Simulation summary

Formula  Symmetry  Case  Method  Remark  Result  lab value
InPSe₃S  P1  holes  HSE06+SOC  -  highest power factor over relaxation time (with a coefficient of at least 100 microvolt per K, 300 K) 6.5 ×10¹⁰ W/(m K² s)  -
C$_{22}$H$_{12}$S$_4$  P-1, #2  at p = 3 GPa  r²SCAN+rVV10  -  mean electron mass 2.43 m_e  -
PtSn$_2$/InGaAs$_2$(110) interface  -  -  r²SCAN  -  interface energy 0.71 J/m²  -
I41/amd TbAsO4(100) on P-3m1 Hf2N2S(0001)  -  -  r²SCAN+rVV10 with HSE06 band edges  4f levels left out  valence offset (film less substrate) -3.46 eV; conduction offset (film less substrate) 0.79 eV  -
rhombohedral BiI$_3$  R-3, #148  -  vdW-DF2  -  lattice constant a 7.889 Å; lattice constant c 21.513 Å  a = 7.525, c = 20.72 Å (rhombohedral layered, hexagonal setting, X-ray diffraction)
open-framework Si (Si24)  Cmcm  V on Si's site  the study of a defect (r²SCAN, against HSE06's band edges)  -  defect's formation energy in mid-gap, under the growth that favours it 3.74 eV; defect's formation energy in mid-gap on its cheapest site, under the growth that favours it 3.74 eV  -
CaCu2Sb2O4Se2  P-1  -  DFT-LDA  -  density of states within about 0.4 eV of the Fermi level 0.374 states/eV per atom  -
Pd$_9$ZnBi$_2$  P4/mmm, #123  -  r²SCAN  metallic, and in good metals electrons carry most of the heat  bulk over shear modulus 3.27; longitudinal sound speed 4.17 km/s; transverse sound speed 1.94 km/s; mean sound speed 2.19 km/s; Debye temperature 257 K; minimum lattice thermal conductivity 0.70 W/(m K)  -
(101)-oriented AuAlSe$_2$ surface  P4$_2$/m, #84  terminated by Se over AlSe  r²SCAN+rVV10  -  surface energy 0.45 J/m2  -
Rb$_3$Au$_3$As$_2$  R-3m, #166  -  r²SCAN+rVV10 shifted to the HSE06 gap  -  refractive index at 589 nm (across c) 3.71; refractive index at 589 nm (along c) 3.13  -
Sr$_2$GeO$_4$  Ama2, #40  -  r²SCAN  -  lowest optical phonon at the zone centre (negative if imaginary) 71.66 cm⁻¹; mean electronic relative permittivity 3.171; long-wavelength refractive index (mean over directions) 1.781  -
ZrV$_2$Mo$_3$  Cmmm, #65  constrained to the TiV$_2$Mo$_3$ lattice  vdW-DF2  -  density of states within about 0.2 eV of the Fermi level 0.896 states/eV per atom  -
Rb$_5$SbO$_4$Cl$_2$  Amm2, #38  -  r²SCAN+rVV10  -  mean electron mass 0.56 m_e  -
Pa$_2$NpO$_7$  R-3m, #166  -  r²SCAN shifted to the HSE06 gap  -  refractive index at 589 nm (across c) 2.26; refractive index at 589 nm (along c) 2.28  -
RuGaO4  P21/c  -  MACE-MPA-0 (machine-learned potential)  -  volume 10.7 Å³/atom  -
WMo3Se8  P-6m2  -  r²SCAN+SOC  The undoped crystal's own electrons and holes change the coefficient by 10 μV/K or more up to 10¹⁸ per cm³ at 900 K, and the second set's often at heavier doping and lower temperature too. Those values hang on the gap, and on giving electrons and holes the same relaxation time. r2SCAN usually makes a gap too narrow  undoped Seebeck coefficient (600 K) -146 μV/K; undoped Seebeck coefficient (900 K) -67 μV/K  -